First-principles data

LiKSe in P4/nmm, no. 129 | PET-OMAD-S (machine-learned potential) | volume per atom: 23.8 Å³/atom; vs experiment: volume 24.62 Å³/atom (diffraction)
BiSbIn6S12 in Pm | PET-OMAD-S (machine-learned potential) | K0: 31 GPa
Na3CaCO7P in P21/m, no. 11 | DFT (r2SCAN) | phosphorus electric field gradient (Vzz): 0.42 ×10²¹ V/m² | ηQ(P): 0.65
MnCo2Ga3 in P4/mmm | DFT (r2SCAN) | K0: 129 GPa
Na2Mn(AsO4)(CO3) in P21/m | r²SCAN+U | volume per atom: 13.3 Å³/atom
layered perovskite RuSr2O4 in I4/mmm, no. 139 | DFT (r2SCAN) | K0: 147 GPa
SrAu10Bi in Pmmm | DFT (r2SCAN) | absolute value of eQV_zz/h at the bismuth nucleus: 230 MHz | Bi NQR frequency ν_NQR (highest line): 38.4 MHz
GeBiTe2Se in C2, no. 5, biaxially strained by +1% in the (001) plane, cell otherwise fixed | PET-OMat-S+D3(BJ) (machine-learned potential) (remark: without LO-TO splitting) | highest-frequency Γ mode without LO–TO splitting: 290 cm^-1
V3Sr2O9 in Cc, no. 9 | r²SCAN+U and HSE06 | elastic modulus c44: 34.0 GPa | elastic modulus c55: 60.1 GPa | elastic modulus c66: 27.9 GPa | elastic modulus c15: -17.8 GPa | elastic modulus c25: 2.3 GPa | elastic modulus c35: -7.4 GPa
Cu3Ge in P63/mmc | DFT (r2SCAN) | magnetization M: 0.00 μB/atom
InSbO4 in P21/c, no. 14, antimony interstitial | r²SCAN with HSE06 band edges | unpaired-spin count for q = +5: 0.00 | unpaired-spin count for q = +4: 1 | unpaired-spin count for q = +3: 0.00
MgZnO2 in Pna21, O 1s core level, reference: IrO2, in space group 136 | DFT (r2SCAN) | binding energy EB (E_VBM = 0): 528.37 eV | core-level ΔEb: -1.63 eV | initial-state contribution to the core-level shift: -3.59 eV | screening contribution to ΔEB: 1.96 eV
GaZnSbTe in Pmm2, no. 25 | r²SCAN+rVV10 | magnetization M: 0.00 μB/atom
Cu3Ca3As2Sb in P-62m, no. 189 | MACE-MPA-0 (machine-learned potential) | K0: 62 GPa
BiYbLi in Pnma, no. 62 | r²SCAN + SOC (remark: The undoped crystal's own electrons and holes change the coefficient by 10 μV/K or more up to 10²¹ per cm³ at 300 K, up to 10²¹ at 600 K and up to 10²¹ at 900 K, and the second set's often at heavier doping and lower temperature too. Those values, of which some even have their sign reversed, hang on the overlap, and on giving electrons and holes the same relaxation time. r2SCAN can close a real gap; The holes are so heavy that they may hop rather than move in bands, which the calculation assumes) | conductivity-to-relaxation-time ratio (undoped, a direction, 300 K): 20 ×10¹⁸ per Ω m s | conductivity-to-relaxation-time ratio (undoped, a direction, 600 K): 34 ×10¹⁸ per Ω m s | conductivity-to-relaxation-time ratio (undoped, a direction, 900 K): 48 ×10¹⁸ per Ω m s | σbb/τ at zero doping and T = 300 K: 41 ×10¹⁸ per Ω m s | σbb/τ at zero doping and T = 600 K: 87 ×10¹⁸ per Ω m s | σbb/τ at zero doping and T = 900 K: 120 ×10¹⁸ per Ω m s
amorphous Ni0.41Cu0.24Al0.23P0.12 | DFT (r2SCAN) (remark: a learned potential made the glass) | specific heat capacity in the harmonic approximation at 500 K: 0.487 J/(g K) | specific heat capacity in the harmonic approximation at 600 K: 0.493 J/(g K)
WCs2O4 (101) in Pnma, no. 62, terminated by 2 O over Cs | DFT (r2SCAN) | E_surf: 0.21 J m⁻²
orthorhombic perovskite HfCaS3 | DFT (r2SCAN) | root-mean-square displacement of calcium atoms along a at 298 K: 0.094 Å | √⟨u_b²⟩ of Ca at 298 K: 0.128 Å | square root of the c-axis mean-square displacement (MSD) of Ca at 298 K: 0.114 Å | root-mean-square displacement of hafnium atoms along a at 298 K: 0.079 Å | √⟨u_b²⟩ of Hf at 298 K: 0.081 Å | square root of the c-axis mean-square displacement (MSD) of Hf at 298 K: 0.086 Å
In4Au2Y3 in C2/m, no. 12 | DFT (r2SCAN) | imaginary part of the interband dielectric function at 3 eV: 14 | imaginary part of the interband dielectric function at 5 eV: 7.6
SrLaMg6 in Amm2 | DFT (r2SCAN) | mean Bader basin volume V_Bader of Sr: 22.7 Å3 | mean Bader basin volume V_Bader of La: 32.2 Å3 | mean Bader basin volume V_Bader of Mg: 29.2 Å3
La2MoO6 in I41/acd, electrons | HSE06 + SOC | largest ratio of power factor to scattering time at room temperature: 8.4 ×10¹⁰ W/(m K² s) | largest ratio of power factor to scattering time at 600 K: 13 ×10¹⁰ W/(m K² s) | largest ratio of power factor to scattering time at 900 K: 15 ×10¹⁰ W/(m K² s)
WMoSe2S2 in P-6m2, Nb on W's site, in the growth that favours it most | r²SCAN+rVV10 with HSE06 band edges | E_f(q = 0, EF = E_VBM): 0.04 eV | E_f(q = -1, EF = E_VBM): 0.12 eV
NiNd2BaO5 in Immm, no. 71 | r²SCAN+U | pressure coefficient of the highest-frequency mode: 9.1 cm-1/GPa | mode Grüneisen parameter of the highest-frequency phonon: 1.71 | minimum mode Grüneisen parameter for frequencies at or above 50 cm-1: 1.0 | bulk modulus: 131 GPa
Ta3CrBa4O12 in Im-3m, no. 229 | r²SCAN+U | CIELAB lightness L*: 33 | a* (CIELAB colour): -10 | color parameter b*: -10 | C*: 14